According to G₀W₀@r2SCAN (with r2SCAN's spin-orbit coupling added), CsBrF2 (R-3m, #166) has a calculated G0W0+SOC direct band gap of 7.01 eV and a calculated G₀W₀+SOC gap difference Eg(direct) − Eg(fundamental) of 0.06 eV.
At the GGA-PBEsol level, TiSiC2 (P3m1, #156) (+1% axial strain along [0001] at fixed cross-section) (remark: doubtful) shows an ε(0) of 23.5.
According to HSE06@PBE, CsAu3Te2 (P-3m1) (on the lattice of CsAu3Se2) has a calculated bandgap energy of 1.89 eV.
According to r2SCAN+rVV10, for the best-conducting or the mean polarisation, BaCuSi (P63/mmc) (remark: above a zero of ε1 at 0.89 eV that is too damped to count) has an energy of the lowest-lying plasmon mode for the most conducting or the mean polarization of 2.75 eV.
At the r2SCAN meta-GGA level, Mg2Cd3S5 (R3m, #160) shows a ρ_calc of 3.74 g cm⁻³, a formation energy with respect to competing phases of 13 meV/atom and a cohesion energy of 3.27 eV/atom.
According to HSE06 hybrid DFT, NaMoO3F (Pc, #7) has a ΔHf of -2.16 eV/atom.
At the r2SCAN meta-GGA level, tetraberyllium boride (Be4B) (P4/nmm, #129) shows a bulk elastic modulus of 141 GPa. When Be4B (P4/nmm) is measured, the bulk modulus is 132 GPa (ceramic, contains BeO and BeB2 impurities, some porosity).
At the GGA-PBE level, a sheet of CdF2 shows a valence band maximum below the vacuum level of 8.81 eV.
At the r2SCAN meta-GGA level, scandium oxide (Sc2O3) (R-3c, #167) shows a ρ_calc of 3.92 g cm⁻³, a formation energy with respect to competing phases of 37 meV/atom and a cohesion energy of 7.14 eV/atom. Experiment gives Sc2O3 (Ia-3) a density of 3.864 g/cm³ (powder, given as specific gravity) and a cohesive energy of 7.07 eV per atom (heats of formation).
According to GGA-PBE, In3AsTeSe2 (Pmm2, #25) has a total magnetic moment per atom of 0.00 μB per atom.
According to r2SCANh, YCuTe2 (P3m1, #156) has a calculated bandgap energy of 1.32 eV. In the lab, YCuTe2 (low-temperature trigonal, P-3m1) shows a band gap of 0.6 eV (ceramic).
According to GGA-PBEsol, sodium chloride (NaCl) (P = 6 GPa) (remark: without LO-TO splitting) has a highest optical phonon frequency at Γ of 238 cm-1. In the lab, NaCl (Fm-3m) shows a highest zone-centre phonon of 164 cm⁻¹ (film, far-infrared transmission).
According to r2SCAN+rVV10, PdThN (P4/nmm) has a ΔHf of -1.33 eV/atom.
According to HSE06+D3, Cs2TlCuF6 (Fm-3m, #225) has a total magnetic moment per atom of 0.00 μB per atom.
At the r2SCAN meta-GGA level, Ge3Si2Te5 (Cm, #8) shows a ρ_calc of 5.63 g cm⁻³ and a cohesion energy of 3.14 eV/atom.
According to GGA-PBE, EuY2Te4 (R-3m) has an average volume per atom of 36.4 Å³ per atom.
At the PET-OMAD-S (machine-learned potential) level, rhombohedral aluminum fluoride shows an elastic stiffness c44 of 65.57 GPa, a Poisson's ratio (Hill) of -0.013, a longitudinal wave velocity of the polycrystalline aggregate of 6.051 km/s, a polycrystalline shear wave velocity of 4.307 km/s and a θD^el of 620.9 K.
At the HSE06 hybrid DFT level, InGa5PAs5 (P3m1, #156) shows a calculated direct band gap of 0.931 eV.
At the r2SCAN meta-GGA level, B2 ScAg (Pm-3m, #221) shows an average volume per atom of 19.9 Å³ per atom. Experiment gives it a volume of 19.86 Å³/atom (diffraction).
According to PET-OMat-S+D3(BJ) (machine-learned potential), Ti4N4Cl3Br (Fmm2, #42) has an average volume per atom of 16.9 Å³ per atom.
According to r2SCAN meta-GGA, ZnFe2TcO6 (R-3, #148) has a total magnetic moment per atom of 0.00 μB per atom.
According to GGA-PBEsol, B2 YZn (Pm-3m, #221) (ε_[001] = +3%, uniaxial) has a calculated bandgap energy of 0.00 eV. In the lab, unstrained YZn (Pm-3m) shows a band gap of 0 eV (a metal, no gap).
According to r2SCAN+rVV10, antiperovskite Ca3PbO (Pm-3m, #221) has a ρ_calc of 5.10 g cm⁻³ and a cohesion energy of 4.32 eV/atom.
According to HSE06 hybrid DFT, TlCuBeSe2 (Pmc21, #26) has a calculated bandgap energy of 1.60 eV.